Crystal, Space group, Case, Theory, Remark, Highest zone-center phonon [cm⁻¹], expt.
LiCa3MgB3N6, R-3m, +3.6% equibiaxial strain in (0001), DFT (r2SCAN), without LO-TO splitting, 1748, -
inverse perovskite Sc3InN, -, -, DFT (PBEsol), without LO-TO splitting, 490, -
sodium iodide (NaI), Fm-3m, -, DFT (PBEsol), without LO-TO splitting, 121, "NaI (Fm-3m): highest zone-centre phonon 115 cm⁻¹ (film, far-infrared transmission)"
PbYBiSe4, P2/m, -, r2SCAN+rVV10, without LO-TO splitting, 194, -
InAg2Sb, P-6m2, -, DFT (PBEsol), without LO-TO splitting, 189, -
NbO2(ClO2), Cm, -, r2SCAN+rVV10, without LO-TO splitting, 976, -
titanium tungsten nitride (TiWN), P3m1, -, DFT (PBEsol), without LO-TO splitting, 612, -
HfCl4, P2/c, -, r2SCAN+rVV10, without LO-TO splitting, 391, -
lead tin bromide (PbSn2Br6), C2/m, -, r2SCAN+rVV10, without LO-TO splitting, 165, -
zirconium vanadium carbide (ZrVC2), R3m, -, MACE-MPA-0 (machine-learned potential), without LO-TO splitting, 635, -
MgZnSSe, P3m1, at p = 3 GPa, DFT (PBEsol), without LO-TO splitting, 373, -
TiHfCAs, P4/mmm, -, DFT (r2SCAN), without LO-TO splitting, 474, -